DFT results

Within HSEsol, CaSn2Y (No. 38) is found to have a density of states N(E) averaged over approximately E_F ± 0.2 eV of 0.512 states/eV per atom and a Fermi-surface average of v_F of 4.701 10⁵ m/s. Within GGA-PBEsol, the (101) surface of Zr4ZnSb (P4/mcc) (6.5 Å film) is found to have a density of states N(E) averaged over approximately E_F ± 0.2 eV of 1.238 states/eV per atom. Within DFT-LDA, Co6GeZn (No. 123) (magnetic ordering: ferromagnetic) is found to have a density of states N(E) averaged over approximately E_F ± 0.2 eV of 1.389 states/eV per atom, a spin polarization P close to the Fermi level of -64.90 % and a largest single-site spin moment (m_max) of 1.597 μB. Within GGA-PBEsol, the Ge4IrPt(110) surface (No. 141) (4.2 Å thick film) is found to have a density of states N(E) averaged over approximately E_F ± 0.2 eV of 0.477 states/eV per atom. Within rVV10, a sheet of Na2TcI6 (R-3) (3 layers) is found to have a density of states N(E) averaged over approximately E_F ± 0.2 eV of 1.206 states/eV per atom. AuTe2Y (No. 166) was studied in MS0, where its density of states N(E) averaged over approximately E_F ± 0.2 eV equals 0.045 states/eV per atom. Tl2Cu2SnSe4 (C2/m) was studied in HSE06 hybrid DFT, where its density of states N(E) averaged over approximately E_F ± 0.2 eV equals 0.095 states/eV per atom. Within r2SCAN meta-GGA, ordered Hf0.25Zr0.75Sb0.5P0.5 (No. 156) ((10-10)-plane biaxial strain: -0.5%) is found to have a density of states N(E) averaged over approximately E_F ± 0.2 eV of 0.240 states/eV per atom, a strain-induced change in total energy of 0.689 meV per atom and an average in-plane stress (tensile positive) of -1.085 GPa. CaGa2Sb (No. 123) was studied in rev-vdW-DF2, where its density of states N(E) averaged over approximately E_F ± 0.2 eV equals 0.414 states/eV per atom. C2Lu3 (No. 164) was studied in MS-B86bl, where its density of states N(E) averaged over approximately E_F ± 0.2 eV equals 0.492 states/eV per atom. Within HSE06 hybrid DFT, CaFeRaS6Sr (No. 216) is found to have a density of states N(E) averaged over approximately E_F ± 0.2 eV of 0.286 states/eV per atom, a spin polarization P close to the Fermi level of -47.09 % and a largest single-site spin moment (m_max) of 3.106 μB. Ir2Mo5Ti (No. 115) (+4.5% [100] uniaxial strain) was studied in vdW-DF-C09, where its density of states N(E) averaged over approximately E_F ± 0.2 eV equals 1.089 states/eV per atom. Within vdW-DF-C09, rock-salt InP (Fm-3m) (at 1 GPa) is found to have a density of states N(E) averaged over approximately E_F ± 0.2 eV of 0.558 states/eV per atom, a Fermi-surface average of v_F of 7.407 10⁵ m/s, a Hill shear modulus of 38.54 GPa, a Young's modulus (Voigt–Reuss–Hill average) of 99.92 GPa, a stiffness matrix element C11 of 170.8 GPa and a stiffness matrix element C12 of 37.32 GPa. In experiments on InP (F-43m) at ambient pressure, the shear modulus is 34 GPa and the Young's modulus is 86 GPa. Within HSE06 hybrid DFT, RhCu6Pt (P-6m2) is found to have a density of states N(E) averaged over approximately E_F ± 0.2 eV of 0.341 states/eV per atom. Hf4TiV (No. 38) was studied in r2SCAN meta-GGA, where its density of states N(E) averaged over approximately E_F ± 0.2 eV equals 1.124 states/eV per atom, its spin polarization P close to the Fermi level equals -13.74 % and its largest single-site spin moment (m_max) equals 2.238 μB. Si6V2W (No. 21) (+2% [001] uniaxial strain) was studied in HSE06 hybrid DFT, where its density of states N(E) averaged over approximately E_F ± 0.2 eV equals 0.290 states/eV per atom, its strain-induced change in total energy equals 7.273 meV per atom and its applied uniaxial stress (σ > 0 for tension) equals 8.575 GPa. Within SCAN+rVV10, AuNiTi2 (No. 99) ((100)-plane biaxial strain: +2.4%, cell clamped out of plane) is found to have a density of states N(E) averaged over approximately E_F ± 0.2 eV of 0.771 states/eV per atom and a Fermi-surface average of v_F of 2.828 10⁵ m/s. A (100)-oriented film of CuHfPt2 (~8 Å thick ({110} of the parent tetragonal lattice), outermost Cu replaced by Zn) was studied in MS-B86bl, where its density of states N(E) averaged over approximately E_F ± 0.2 eV equals 0.794 states/eV per atom. Al4Co5Fe (No. 123) (external pressure of 10 GPa) was studied in GGA-PBEsol, where its density of states N(E) averaged over approximately E_F ± 0.2 eV equals 0.458 states/eV per atom, its spin polarization P close to the Fermi level equals 4.18 %, its largest single-site spin moment (m_max) equals 2.708 μB, its magnetocrystalline anisotropy energy (positive for an easy axis) equals 0.015 meV per atom, its magnetocrystalline anisotropy energy per unit volume (positive values favor an easy axis) equals 0.222 MJ/m³ and its orbital magnetic moment of the most magnetic element equals 0.047 μB. Within PBEsol+SOC, RuSi2 (No. 123) is found to have a density of states N(E) averaged over approximately E_F ± 0.2 eV of 0.274 states/eV per atom. Within GGA-PBEsol, Ba3Cu (No. 65) is found to have a density of states N(E) averaged over approximately E_F ± 0.2 eV of 1.356 states/eV per atom and a Fermi-surface average of v_F of 2.228 10⁵ m/s. cubic CsFeO2 was studied in PBEsol+SOC (remark: not the ground state), where its density of states N(E) averaged over approximately E_F ± 0.2 eV equals 0.772 states/eV per atom, its largest single-site spin moment (m_max) equals 3.594 μB and its largest orbital moment magnitude on any atom equals 0.054 μB. In experiments on CsFeO2 (Pbca), the ordered moment is 3.9 μB (for Fe, neutron powder diffraction). AuCdSr2Zn4 (No. 6) was studied in rMS-RPBEl, where its density of states N(E) averaged over approximately E_F ± 0.2 eV equals 0.545 states/eV per atom. Within HISS+SOC, Al3NiRu2 (No. 65) is found to have a density of states N(E) averaged over approximately E_F ± 0.2 eV of 0.163 states/eV per atom.